Computed values

| crystal | space group | system | functional | result | measured |
|---|---|---|---|---|---|
| ZnO | F-43m | (111) plane strained biaxially by +4.5% | GGA-PBEsol | minimum optical phonon frequency ω_min at the Γ point (imaginary modes negative) 333.6 1/cm; average lattice thermal conductivity at 300 K 37.73 W m⁻¹ K⁻¹; basal-plane (⊥ c) lattice thermal conductivity at T = 300 K 38.73 W m⁻¹ K⁻¹; c-axis lattice thermal conductivity at 300 K 35.73 W m⁻¹ K⁻¹; orientation-averaged phonon thermal conductivity at 300 K for isotopically pure material 40.20 W m⁻¹ K⁻¹ | unstrained ZnO (P63mc): thermal conductivity 42 W/(m K) (in the basal plane, 295 K, time-domain thermoreflectance), thermal conductivity 54 W/(m K) (single crystal, along c, 300 K); unstrained ZnO (wurtzite, P63mc): thermal conductivity 60 W/(m K) (300 K) |
| ZnTb2BaO5 | Pnma | - | r²SCAN | volume per atom 14.0 Å³ per atom | volume 14.15 Å³/atom (diffraction) |
| VTcB2 | I41md | - | the RPA on formation and cohesion (on PBEsol's orbitals) | RPA formation energy -0.63 eV per atom; cohesive energy in the random-phase approximation 6.34 eV per atom | - |
| PbNi2Ca5 | I4/mcm | nonmagnetic calculation | r²SCAN | formation energy -0.29 eV per atom | - |